- VRuRh [P6₃/mmc]: r²SCAN hull distance 37 meV atom⁻¹, atomization energy per atom 5.79 eV/atom, density of states at the Fermi energy 0.57 per eV per atom, Sommerfeld parameter γ from the bare DOS at E_F 4.05 mJ/(mol K²), crystal density 10.48 g/cm3
- Ta2WRu2 [I4mm]: PBEsol+DMFT electronic heat capacity coefficient 19.830 mJ/(mol K²)
- Ni₃RhGe₄ [Pm]: r²SCAN hull distance 0.0 meV atom⁻¹, atomization energy per atom 4.70 eV/atom, density of states at the Fermi energy 0.27 per eV per atom, Sommerfeld parameter γ from the bare DOS at E_F 5.20 mJ/(mol K²), crystal density 8.57 g/cm3
- Ba₂TiSe₄ [P2₁/m]: r2SCAN+rVV10 heat capacity at 50 K and constant volume 85.4 J/(mol K), heat capacity at 100 K and constant volume 129.5 J/(mol K), heat capacity at 200 K and constant volume 157.5 J/(mol K), heat capacity at 298 K and constant volume 165.9 J/(mol K), heat capacity at 600 K and constant volume 172.2 J/(mol K), heat capacity at 1000 K and constant volume 173.6 J/(mol K)
- CaAl₂Si₂ [P-3m1]: r²SCAN vibrational contribution to the entropy at 50 K 5.5 J/(mol K), vibrational contribution to the entropy at 100 K 28.5 J/(mol K), vibrational contribution to the entropy at 200 K 80.5 J/(mol K), vibrational contribution to the entropy at 298 K 121.5 J/(mol K), vibrational contribution to the entropy at 600 K 203.0 J/(mol K), vibrational contribution to the entropy at 1000 K 265.0 J/(mol K)
- Cu₈AuAl₂ [C2/m]: r²SCAN hull distance 39 meV atom⁻¹, atomization energy per atom 3.92 eV/atom, density of states at the Fermi energy 0.29 per eV per atom, Sommerfeld parameter γ from the bare DOS at E_F 7.5 mJ/(mol K²), crystal density 9.13 g/cm3, E_form (SOC) -0.128 eV/atom
- CrB-type VB: PBEsol min. optical phonon freq. at Γ (imag. as negative) 291.1 cm-1, mean linear thermal expansivity at 300 K 4.900 ×10⁻⁶ K⁻¹, mode-averaged Grüneisen parameter at T = 300 K 1.368, constant-pressure heat capacity at 300 K 33.30 J/(mol K), entropy at 298.15 K 23.44 J/(mol K) [expt.: heat capacity 36.02 J/(mol K) (298 K), standard entropy 28 J/(mol K) (298 K)]
- GdMnBr [P-3m1]: r2SCAN+rVV10 hull distance 52 meV atom⁻¹, atomization energy per atom 4.05 eV/atom, density of states at the Fermi energy 0.27 per eV per atom, Sommerfeld parameter γ from the bare DOS at E_F 1.89 mJ/(mol K²), crystal density 6.29 g/cm3
- La₂Fe₃Sn₅ [C2/m]: r²SCAN hull distance 185 meV atom⁻¹, atomization energy per atom 4.08 eV/atom, density of states at the Fermi energy 0.43 per eV per atom, Sommerfeld parameter γ from the bare DOS at E_F 10.1 mJ/(mol K²), crystal density 7.58 g/cm3, E_form (SOC) -0.264 eV/atom
- Ag₃Pd₃IrO₈ [C2/m]: r²SCAN hull distance 76 meV atom⁻¹, atomization energy per atom 3.85 eV/atom, density of states at the Fermi energy 0.21 per eV per atom, Sommerfeld parameter γ from the bare DOS at E_F 7.3 mJ/(mol K²), crystal density 7.77 g/cm3, E_form (SOC) -0.474 eV/atom
- amorphous Ge₀.₂₈Te₀.₂₂Se₀.₀₇S₀.₄₃: r2SCAN+rVV10 (remark: a learned potential made the glass) S_vib(300 K) 4.34 k_B per atom, phonon zero-point energy 35.1 meV atom⁻¹
- Y₂Cr₄Al₃C₃ [C2/c]: r²SCAN hull distance 0.0 meV atom⁻¹, atomization energy per atom 5.00 eV/atom, density of states at the Fermi energy 0.40 per eV per atom, Sommerfeld parameter γ from the bare DOS at E_F 11.3 mJ/(mol K²), crystal density 5.04 g/cm3
- IrGe [Pnma]: r²SCAN superconducting gap Δ 0.64 meV, superconducting gap spread 64 %, London penetration length 52 nm, SC coherence length (ξ) 98 nm, phonon-enhanced Sommerfeld coefficient 4.4 mJ/(K² mol of formula units), sum of the spin-up and spin-down DOS at the Fermi energy 0.52 per eV per atom [expt.: Sommerfeld coefficient 3.52 mJ/(mol K²) (below 6 K, from the heat capacity, on a polycrystal)]
- ScNiCu [I4mm], (110) surface, 4.5 Å slab: PBEsol+DMFT electronic heat capacity coefficient 2.070 mJ/(mol K²)
- Cu₂Te₂Se [P-1]: r²SCAN hull distance 105 meV atom⁻¹, atomization energy per atom 2.98 eV/atom, density of states at the Fermi energy 0.22 per eV per atom, Sommerfeld parameter γ from the bare DOS at E_F 2.60 mJ/(mol K²), crystal density 6.28 g/cm3, E_form (SOC) -0.009 eV/atom
- Ca4NiZn3 [Pmm2]: r²SCAN hull distance 17 meV atom⁻¹, atomization energy per atom 2.38 eV/atom, density of states at the Fermi energy 0.67 per eV per atom, Sommerfeld parameter γ from the bare DOS at E_F 12.64 mJ/(mol K²), crystal density 3.45 g/cm3
- Ru₇Ag [Fmm2]: PBEsol+DMFT electronic heat capacity coefficient 26.008 mJ/(mol K²)
- RbPtNpS3 [Cmcm]: r2SCAN+rVV10 hull distance 92 meV atom⁻¹, atomization energy per atom 4.88 eV/atom, density of states at the Fermi energy 0.28 per eV per atom, Sommerfeld parameter γ from the bare DOS at E_F 3.90 mJ/(mol K²), crystal density 7.02 g/cm3, E_form (SOC) -1.352 eV/atom
- Ni₂CuSn [Pmmn]: r²SCAN hull distance 32 meV atom⁻¹, atomization energy per atom 4.22 eV/atom, density of states at the Fermi energy 0.51 per eV per atom, Sommerfeld parameter γ from the bare DOS at E_F 4.76 mJ/(mol K²), crystal density 9.63 g/cm3, E_form (SOC) -0.101 eV/atom
- Cu2AuZn5 [Fmmm]: r²SCAN hull distance 41 meV atom⁻¹, atomization energy per atom 2.43 eV/atom, density of states at the Fermi energy 0.22 per eV per atom, Sommerfeld parameter γ from the bare DOS at E_F 4.24 mJ/(mol K²), crystal density 9.90 g/cm3, E_form (SOC) -0.117 eV/atom
- Li₂CrOsO₆ [P2₁/c]: r²SCAN hull distance 66 meV atom⁻¹, atomization energy per atom 4.96 eV/atom, density of states at the Fermi energy 0.17 per eV per atom, Sommerfeld parameter γ from the bare DOS at E_F 4.1 mJ/(mol K²), crystal density 6.29 g/cm3, E_form (SOC) -1.783 eV/atom
- Sc2InGaN4 [Cmmm]: PET-OMAD-S (machine-learned potential) min. optical phonon freq. at Γ (imag. as negative) 96.83 cm-1, mean linear thermal expansivity at 300 K 10.10 ×10⁻⁶ K⁻¹, mode-averaged Grüneisen parameter at T = 300 K 1.937, constant-pressure heat capacity at 300 K 163.76 J/(mol K), entropy at 298.15 K 162.00 J/(mol K)
- Ni₂SbTe₂ [P6₃/mmc]: r2SCAN+rVV10 hull distance 0.0 meV atom⁻¹, atomization energy per atom 3.81 eV/atom, density of states at the Fermi energy 0.43 per eV per atom, Sommerfeld parameter γ from the bare DOS at E_F 5.05 mJ/(mol K²), crystal density 7.88 g/cm3, E_form (SOC) -0.281 eV/atom
- Ta₂MoO₆ [P-31m]: r2SCAN+U heat capacity at 50 K and constant volume 24.3 J/(mol K), heat capacity at 100 K and constant volume 64.8 J/(mol K), heat capacity at 200 K and constant volume 132.3 J/(mol K), heat capacity at 298 K and constant volume 170.1 J/(mol K), heat capacity at 600 K and constant volume 207.9 J/(mol K), heat capacity at 1000 K and constant volume 217.8 J/(mol K)
- Ca3BiO6 [R-3]: r²SCAN hull distance 86 meV atom⁻¹, atomization energy per atom 4.81 eV/atom, density of states at the Fermi energy 0.67 per eV per atom, Sommerfeld parameter γ from the bare DOS at E_F 15.8 mJ/(mol K²), crystal density 4.66 g/cm3, E_form (SOC) -2.207 eV/atom
- YPd₆Ga [P4/mmm]: r²SCAN hull distance 26 meV atom⁻¹, atomization energy per atom 4.61 eV/atom, density of states at the Fermi energy 0.57 per eV per atom, Sommerfeld parameter γ from the bare DOS at E_F 10.80 mJ/(mol K²), crystal density 10.38 g/cm3
- Zr₂FeZn [P4/mmm]: PBEsol+DMFT electronic heat capacity coefficient 19.016 mJ/(mol K²)
- Sc₃Ru₂PdIn₃ [P-62m]: r²SCAN hull distance 72 meV atom⁻¹, atomization energy per atom 4.54 eV/atom, density of states at the Fermi energy 0.84 per eV per atom, Sommerfeld parameter γ from the bare DOS at E_F 17.73 mJ/(mol K²), crystal density 7.69 g/cm3
- Ti₂TcGa [P4/mmm]: r²SCAN hull distance 9 meV atom⁻¹, atomization energy per atom 5.24 eV/atom, density of states at the Fermi energy 0.33 per eV per atom, Sommerfeld parameter γ from the bare DOS at E_F 3.08 mJ/(mol K²), crystal density 7.21 g/cm3
- Hf₂Se₃ [P2₁/m]: r²SCAN hull distance 36 meV atom⁻¹, atomization energy per atom 5.49 eV/atom, density of states at the Fermi energy 0.11 per eV per atom, Sommerfeld parameter γ from the bare DOS at E_F 1.35 mJ/(mol K²), crystal density 8.49 g/cm3, E_form (SOC) -1.426 eV/atom
- Y2FeAl6 [Fm-3m]: PBEsol+DMFT (remark: doubtful: differences from other cells or methods may come from unequal k-meshes, smearings or other settings) electronic heat capacity coefficient 19.512 mJ/(mol K²)
- HfTi₂S₆ [P-31m]: r2SCAN+rVV10 heat capacity at 50 K and constant volume 41.4 J/(mol K), heat capacity at 100 K and constant volume 105.3 J/(mol K), heat capacity at 200 K and constant volume 176.4 J/(mol K), heat capacity at 298 K and constant volume 200.7 J/(mol K), heat capacity at 600 K and constant volume 217.8 J/(mol K), heat capacity at 1000 K and constant volume 222.3 J/(mol K)